Computed values

We ran PET-MAD-S 1.6 (machine-learned potential) on Sc2AuTl (space group P4/mmm) and found that its lowest optical phonon frequency at Γ (imaginary shown as negative) is 53.85 cm⁻¹.

When neutral Mo_S (next to 2 Mo and 1 Ti) in a sheet of TiMoReS6 (27 atoms per supercell) is calculated with HSE06 hybrid DFT (remark: doubtful), the electron work function is 5.12 eV.

We ran r2SCAN meta-GGA on neutral Sc_Al (6-fold site) in Sc3NiAl5 (space group P31m) (27 atoms per supercell) and found that its electronic density of states near the Fermi level (within about 0.4 eV) is 0.421 states/eV per atom.

When F-43m SiGe(110) on P-4m2 InGaP2(100) [zincblende (110)] is calculated with r²SCAN+rVV10 (remark: not checked against measurements), the valence band offset of the film with respect to the substrate is 0.54 eV and the conduction band offset of the film with respect to the substrate is -0.16 eV.

We ran r2SCAN meta-GGA on YNi2Sn2 (space group C2/m) and found that its number of 4d electrons per yttrium atom in filled states is 2.0, its band center ε_4d − E_F of occupied Y states is -2.42 eV, its number of 3d electrons per nickel atom in filled states is 8.9, its band center ε_3d − E_F of occupied Ni states is -1.81 eV, its number of 5s electrons per tin atom in filled states is 1.4 and its band center ε_5s − E_F of occupied Sn states is -7.89 eV.

We ran r²SCAN+U+rVV10 on Fr2LiMoBr6 (space group Fm-3m) and found that its hull distance is 4 meV atom⁻¹, its volumetric mass density is 5.43 g/cm3 and its ΔH_f (incl. SOC) is -1.549 eV atom⁻¹.

We ran r²SCAN+rVV10 on Cs3AuPo (space group P63/m) and found that its cell volume per atom is 47.7 Å^3/atom.

We ran r²SCAN+rVV10 on Sr3P2 (space group Ia-3) and found that its average on-site IFC (Sr) is 75 N/m and its average on-site IFC (P) is 83 N/m.

When SiH (space group P-3m1) is calculated with r²SCAN+rVV10, the rate of change of the band gap with pressure is -99.3 meV/GPa, the calculated dE_g/d ln V is 1.19 eV, the calculated direct band gap deformation potential ∂E_g,dir/∂ln V is 2.01 eV and the bulk modulus is 11.9 GPa.

We ran r2SCAN meta-GGA on Ba4Cr2NbS9 (space group P321) and found that its hole effective mass m_h* in the (001) plane is 15 m₀ and its c-axis hole mass m_h,c is 0.54 m₀.

We ran r2SCAN meta-GGA on Zr5Al (space group P4/mmm) and found that its plasma frequency ω_p is 4.33 eV, its √⟨v_F²⟩ is 3.89 ×10⁵ m/s, its resistivity–mean free path product (ρλ) is 11.1 ×10⁻¹⁶ Ω m², its lowest free-carrier plasma energy is 3.42 eV, its maximum plasma frequency is 4.71 eV and its product of resistivity and electron mean free path along the most favourable axis is 8.87 ×10⁻¹⁶ Ω m².

We ran r2SCAN meta-GGA on C on As's site next to Si on B's site in cubic BAs (space group F-43m) and found that its lowest obtained energy ΔE_min at 3.97 Å defect spacing and charge 0, measured from the closest-pair configuration is 1.20 eV.

When Mg3Ni2Si2 (space group Immm) is calculated with r2SCAN meta-GGA, the calculated E_gap is 0.00 eV.

When SrCl2 (space group P-3m1) is calculated with rev-vdW-DF2, the cell volume per atom is 31.6 Å^3/atom. When SrCl2 (Fm-3m) is measured, the volume is 28.23 Å³/atom (diffraction).

We ran r²SCAN+rVV10 on I41/a BaMoO4(112)/P4mm PbTiO3(100), lattice match 2 and found that its work per unit area to separate the interface into two free surfaces is 1.06 J/m², its minimum atom–atom distance between film and substrate is 2.00 Å and its dipole potential step across the interface is -0.344 eV.

We ran HSE06 hybrid DFT on the (10-1) surface of Ca2Nb2O7 (space group P21) (ending in O over O and Ca, from the bulk band edges) and found that its surface ionisation energy is 7.72 eV.

We ran r²SCAN+U+rVV10 on Tl2GaCrCl6 (space group P-1) and found that its effective hole mass along a direction 11° from the a axis is 0.37 m₀, its hole effective mass at 17° from the normal to the ac plane is 0.43 m₀ and its hole effective mass m_h* at 7° from the (001) normal is 0.52 m₀.

When Cs2Cu2Te3 (space group P-1) is calculated with r²SCAN + SOC, the valence-band spin splitting is 0.00 meV, the valence-band spin-splitting coefficient α is 0.00 eV Å, the spin splitting of the conduction band is 0.00 meV and the spin-splitting coefficient α for conduction electrons is 0.00 eV Å.

We ran r²SCAN+rVV10 on Li3Pb2PaSe6 (space group C2/m) and found that its hull distance is 11 meV atom⁻¹, its cohesion energy is 4.06 eV atom⁻¹, its volumetric mass density is 6.41 g/cm3 and its ΔH_f (incl. SOC) is -1.185 eV atom⁻¹.

When Hf substituting for Ta in TaV2Si6 (space group C222) (1 in 4) is calculated with DFT (PBEsol), the energy of substitution is 0.18 eV.

We ran PET-MAD-S 1.6 (machine-learned potential) on GaAlSSe2 (space group Cc) and found that its lowest optical phonon frequency at Γ (imaginary shown as negative) is 67.09 cm⁻¹.

We ran r2SCAN meta-GGA on RaSiO3 (space group C2/c) and found that its cell volume per atom is 18.3 Å^3/atom.

When TiTaSi (space group P4/nmm) is calculated with PET-OMat-S (machine-learned potential), the cell volume per atom is 16.7 Å^3/atom.

When alpha-O (under 4.5 GPa) is calculated with BLYP+D3, the lowest optical phonon frequency at Γ (imaginary shown as negative) is 50.93 cm⁻¹.